Formula & Space group & Case & experiment & Theory & Atomic volume [Å3/atom] \\
\hline
MgB4 & Pnma & +1.2% biaxial strain in the (100) plane & unstrained MgB4 (Pnma): volume = 9.04 Å³/atom (diffraction) & PBEsol & 9 \\
orthorhombic BaPd$_{3}$Al$_{5}$ & Cmcm & - & - & r²SCAN & 19 \\
orthorhombic BaNi$_{3}$Co$_{2}$O$_{10}$ & Cmcm & - & - & r2SCAN+U+rVV10 & 13 \\
Y7Ir16O45(BO3) & P31m & - & - & r²SCAN & 12 \\